First-principles data

r2SCAN+rVV10 predicts that Ca2Bi (space group P4/nmm) has a bare conduction-electron plasma energy E_p of 1.31 eV, a smallest principal value of unscreened ħω_p of 1.16 eV, a first (lowest) plasmon energy of 12.28 eV, an interband transition threshold of 0.88 eV, a fraction of incident sunlight absorbed by an opaque specimen of 65 % and a visible light transmission (VLT) through a 10 nm film of 43 %.

DFT (r2SCAN) gives CuAu6Sb (space group P4/mmm) a PDOS(E_F) of copper 3d orbitals per eV per atom of Cu of 0.10, a PDOS(E_F) of gold 5d orbitals per eV per atom of Au of 0.098, a PDOS(E_F) of antimony 5s orbitals per eV per atom of Sb of 0.040 and a PDOS(E_F) of antimony 5p orbitals per eV per atom of Sb of 0.57.

r2SCAN+rVV10 predicts that cesium antimony iodide (space group #194) has a mean on-site interatomic force constant (IFC) for Cs of 11 N/m, a mean on-site interatomic force constant (IFC) for Sb of 104 N/m and a mean on-site interatomic force constant (IFC) for I of 40 N/m.

DFT (r2SCAN) predicts that the Ni3 Rh4(105) surface (space group #139) has a work function of 4.78 eV.

r2SCAN, Reuss's bound at 300 K predicts that Zn3BeS4 (space group I-42m) has a r2SCAN-calculated K_Reuss at 300 K of 80.2 GPa.

hybrid DFT (HSE06) predicts that Cu3 O16 P4 Sr3 (space group #15) has a theoretical min. direct gap of 3.57 eV.

DFT (r2SCAN) gives Cu1 La3 Sn2 (space group #62) a magnitude of the La spin magnetic moment with spin-orbit coupling of 0.21 μB and a total spin magnetization with SOC of 1.92 μB per formula unit.

DFT (r2SCAN) predicts that Al6 La4 O15 (space group #15) has a Fröhlich coupling constant α for electrons of 3.05, a conduction-band polaron binding energy of 164 meV, a conduction-band polaron mass of 1.1 m_0 and an effective longitudinal optical phonon frequency of 52 meV.

r2SCAN+rVV10 predicts that Ge1 Hg1 I4 (space group #12) has a centroid of the occupied I 5p PDOS (E_VBM = 0) of -1.96 eV.

DFT (r2SCAN) predicts that B2 V1 W2 (space group #127) has an electric field gradient V_zz at B of 0.24 ×10²¹ V/m², an asymmetry parameter of the electric field gradient at B of 0.11, a modulus of the boron nuclear quadrupole coupling e²Qq/h of 0.239 MHz and a highest ν_NQR(B) of 0.120 MHz.

DFT (PBEsol) gives Cs1 Mg2 Rb1 Sb2 (space group #99) a volume per atom of 34.4 Å³ per atom.

DFT (r2SCAN) predicts that Ca3 Ir2 Zn1 (space group #167) has an electric field gradient V_zz at Ca of 3.14 ×10²¹ V/m², an asymmetry parameter of the electric field gradient at Ca of 0.16, a modulus of the calcium nuclear quadrupole coupling e²Qq/h of 3.10 MHz, a highest ν_NQR(Ca) of 0.663 MHz, an electric field gradient V_zz at Zn of -10.7 ×10²¹ V/m² and an asymmetry parameter of the electric field gradient at Zn of 0.00.

DFT (r2SCAN) gives Co2 Ni6 Ti1 (space group #12) an on-site magnetic moment m_Ti of -0.37 μB and an on-site magnetic moment m_Co of 1.83 μB.

r2SCAN with HSE06 band edges gives nitrogen replacing oxygen in lanthanum oxyorthosilicate (space group #15) (8f site at (0.2, 0.44, 0.43), most favorable growth conditions for the defect) a ΔE_f(q = 0) with the Fermi energy at the VBM of 2.28 eV and a ΔE_f(q = -1) with the Fermi energy at the VBM of 4.46 eV.

r2SCAN+rVV10 gives BiSb3Te6 (space group P21/m) an electric field gradient V_zz at Bi of 13.7 ×10²¹ V/m², an asymmetry parameter of the electric field gradient at Bi of 0.56, a modulus of the bismuth nuclear quadrupole coupling e²Qq/h of 140 MHz and a highest ν_NQR(Bi) of 22.7 MHz.

SevenNet-l3i5 (machine-learned potential) gives C1 Hf1 N1 V1 (space group #109) an E_f of -0.97 eV/atom.

DFT (r2SCAN) gives CaZrIr2Al (space group I-4m2) a reflection dip wavelength λ_dip of 390 nm and a reflectivity at the dip of 42 %.

r2SCAN+rVV10 predicts that the Sn(100)/single-layer HfS2 junction has a work per unit area to rigidly separate the interface of 0.400 J m-2, a vertical separation d_z at the interface of 3.21 angstrom, a WF of the contact of 4.20 eV and a vacuum-level shift ΔE_vac upon sheet adsorption of 0.922 eV.

In the lab, In2Ge2O7 (C2/m) shows a volume of 12.54 Å³/atom (diffraction). r2SCANh gives thortveitite-type In2Ge2O7 (space group C2/m) a volume per atom of 12.9 Å³ per atom.

r2SCAN+rVV10 predicts that Cs2WO(O2)F4 (space group Cmc21) has a ρ of 5.06 g/cm3 and a cohesive energy of the solid of 4.79 eV/atom.

r2SCAN+rVV10 predicts that Cs3LaSb2Te6 (space group C2/m) has an E_hull of 25 meV atom⁻¹, a cohesive energy of the solid of 3.25 eV/atom, a ρ of 5.31 g/cm3 and a ΔE_f with SOC of -0.982 eV/atom.

DFT (r2SCAN) gives Al3 Sr1 Zn2 (space group #191) a Zn 3d PDOS per atom integrated over occupied states of 9.9, a zinc 3d band centre (filled states only, Fermi level at zero) of -8.02 eV, an Al 3p PDOS per atom integrated over occupied states of 2.8 and an aluminum 3p band centre (filled states only, Fermi level at zero) of -3.41 eV.

DFT (r2SCAN) predicts that Ac1 Na1 Se2 Sr2 Te2 (space group #10) has a shortest bond length from Se to its first coordination sphere of 3.175 angstrom and a distance from selenium to the furthest atom in its first coordination sphere of 3.383 angstrom.

DFT (r2SCAN) gives Hf1 Na2 S4 Sn1 (space group #10) a volume per atom of 21.9 Å³ per atom.